DFT results

According to r²SCAN, Ni3Sn (space group P63/mmc) has an Eliashberg coupling constant λ of 0.16, a share of the total EPC constant due to the three lowest-frequency phonon branches of 19 %, a critical temperature for superconductivity of 0.00 K, an anisotropic superconducting transition temperature of 0.00 K, a phonon-enhanced Sommerfeld coefficient of 5.8 mJ/(K² mol of formula units) and a spin-summed Fermi-level DOS of 0.53 per eV per atom. As measured, Ni3Sn (P63/mmc) has a Sommerfeld coefficient of 9 mJ/(mol K²) (from the heat capacity, on a polycrystal).
At the r²SCAN level, LaCu2Si2 (space group I4/mmm) shows an Eliashberg coupling constant λ of 0.29, a share of the total EPC constant due to the three lowest-frequency phonon branches of 35 %, a critical temperature for superconductivity of 0.00 K, an anisotropic superconducting transition temperature of 0.00 K, a phonon-enhanced Sommerfeld coefficient of 4.3 mJ/(K² mol of formula units) and a spin-summed Fermi-level DOS of 0.28 per eV per atom. Experimentally, LaCu2Si2 (I4/mmm) has a Sommerfeld coefficient of 4 mJ/(mol K²) (ThCr2Si2 type, approximate).
At the r²SCAN level, RhTi₂ (space group I4/mmm) shows an Eliashberg coupling constant λ of 0.16, a share of the total EPC constant due to the three lowest-frequency phonon branches of 34 %, a critical temperature for superconductivity of 0.00 K, an anisotropic superconducting transition temperature of 0.00 K, a phonon-enhanced Sommerfeld coefficient of 3.3 mJ/(K² mol of formula units) and a spin-summed Fermi-level DOS of 0.40 per eV per atom. When RhTi2 (phase not stated) is measured, the Sommerfeld coefficient is 4.74 mJ/(mol K²) (low-temperature specific heat).
At the PBEsol+SOC level, CuLaSb₂ (space group P4/nmm) shows an Eliashberg coupling constant λ of 0.37, a share of the total EPC constant due to the three lowest-frequency phonon branches of 32 %, a critical temperature for superconductivity of 0.00 K, an anisotropic superconducting transition temperature of 0.17 K, a phonon-enhanced Sommerfeld coefficient of 4.0 mJ/(K² mol of formula units) and a spin-summed Fermi-level DOS of 0.31 per eV per atom. Experiment gives CuLaSb2 (P4/nmm) a superconducting temperature of 1 K (by resistivity, magnetisation and heat capacity, on a single crystal) and a Sommerfeld coefficient of 4.64 mJ/(mol K²) (by relaxation calorimetry, on a single crystal).
According to r²SCAN, A15 W has an Eliashberg coupling constant λ of 0.23, a share of the total EPC constant due to the three lowest-frequency phonon branches of 12 %, a critical temperature for superconductivity of 0.00 K, an anisotropic superconducting transition temperature of 0.00 K, a phonon-enhanced Sommerfeld coefficient of 0.79 mJ/(K² mol of formula units) and a spin-summed Fermi-level DOS of 0.27 per eV per atom. Experimentally, W (Pm-3n) has a superconducting temperature of 3.1 K (β). Experimentally, W (Im-3m) has an electron–phonon coupling constant of 0.28 (by McMillan's formula). Experimentally, W (bcc, Im-3m) has a Sommerfeld coefficient of 0.9 mJ/(mol K²).
According to PBEsol+SOC, Al₃AuLa (space group I4mm) has an Eliashberg coupling constant λ of 0.20, a share of the total EPC constant due to the three lowest-frequency phonon branches of 33 %, a critical temperature for superconductivity of 0.00 K, an anisotropic superconducting transition temperature of 0.00 K, a phonon-enhanced Sommerfeld coefficient of 3.5 mJ/(K² mol of formula units) and a spin-summed Fermi-level DOS of 0.24 per eV per atom. In experiments on it, the Sommerfeld coefficient is 3.24 mJ/(mol K²) (from the heat capacity, on a polycrystal).
At the PBEsol+SOC level, α-Ce (space group Fm3̄m) shows an Eliashberg coupling constant λ of 0.28, a critical temperature for superconductivity of 0.00 K, an anisotropic superconducting transition temperature of 0.00 K, a phonon-enhanced Sommerfeld coefficient of 5.9 mJ/(K² mol of formula units), a spin-summed Fermi-level DOS of 1.95 per eV per atom and a plasma energy ħω_p of 4.7 eV. As measured, Ce (alpha, Fm-3m) has a Sommerfeld coefficient of 12.8 mJ/(mol K²) (low-temperature heat capacity).
At the r²SCAN level, cubic Laves phase LuAl2 (space group Fd-3m) shows an Eliashberg coupling constant λ of 0.35, a share of the total EPC constant due to the three lowest-frequency phonon branches of 22 %, a critical temperature for superconductivity of 0.00 K, an anisotropic superconducting transition temperature of 0.11 K, a phonon-enhanced Sommerfeld coefficient of 5.3 mJ/(K² mol of formula units) and a spin-summed Fermi-level DOS of 0.55 per eV per atom. Measurements on it find a superconducting temperature of 1.02 K (C15 (Cu2Mg type)) and a Sommerfeld coefficient of 5.61 mJ/(mol K²) (with a small amount of a second phase, below 20 K, from the heat capacity, on a polycrystal).
According to r²SCAN, rock-salt TiC (space group Fm-3m) has an Eliashberg coupling constant λ of 0.21, a share of the total EPC constant due to the three lowest-frequency phonon branches of 39 %, a critical temperature for superconductivity of 0.00 K, an anisotropic superconducting transition temperature of 0.00 K, a phonon-enhanced Sommerfeld coefficient of 0.71 mJ/(K² mol of formula units) and a spin-summed Fermi-level DOS of 0.12 per eV per atom. Experiment gives it a superconducting temperature of 1.1 K (half of normal resistance lost) and a Sommerfeld coefficient of 0.51 mJ/(mol K²) (B1 (NaCl type)).
At the PBEsol+SOC level, hexagonal WC shows an Eliashberg coupling constant λ of 0.15, a share of the total EPC constant due to the three lowest-frequency phonon branches of 45 %, a critical temperature for superconductivity of 0.00 K, an anisotropic superconducting transition temperature of 0.00 K, a phonon-enhanced Sommerfeld coefficient of 0.83 mJ/(K² mol of formula units) and a spin-summed Fermi-level DOS of 0.15 per eV per atom. As measured, WC (P-6m2) has a Sommerfeld coefficient of 0.79 mJ/(mol K²). As measured, WC (fcc, Fm-3m) has a superconducting temperature of 10 K.
At the r²SCAN level, heazlewoodite (Ni₃S₂) shows an Eliashberg coupling constant λ of 0.17, a share of the total EPC constant due to the three lowest-frequency phonon branches of 23 %, a critical temperature for superconductivity of 0.00 K, an anisotropic superconducting transition temperature of 0.00 K, a phonon-enhanced Sommerfeld coefficient of 5.6 mJ/(K² mol of formula units) and a spin-summed Fermi-level DOS of 0.41 per eV per atom. Measurements on it find a Sommerfeld coefficient of 8.1 mJ/(mol K²) (at low temperatures, by heat-pulse calorimetry).
At the r²SCAN level, TaSi2 (space group I4/mmm) shows an Eliashberg coupling constant λ of 0.31, a share of the total EPC constant due to the three lowest-frequency phonon branches of 38 %, a critical temperature for superconductivity of 0.00 K, an anisotropic superconducting transition temperature of 0.00 K, a phonon-enhanced Sommerfeld coefficient of 2.4 mJ/(K² mol of formula units) and a spin-summed Fermi-level DOS of 0.26 per eV per atom. When TaSi2 (P6222) is measured, the superconducting temperature is 0.353 K and the Sommerfeld coefficient is 3.21 mJ/(mol K²) (low-temperature specific heat).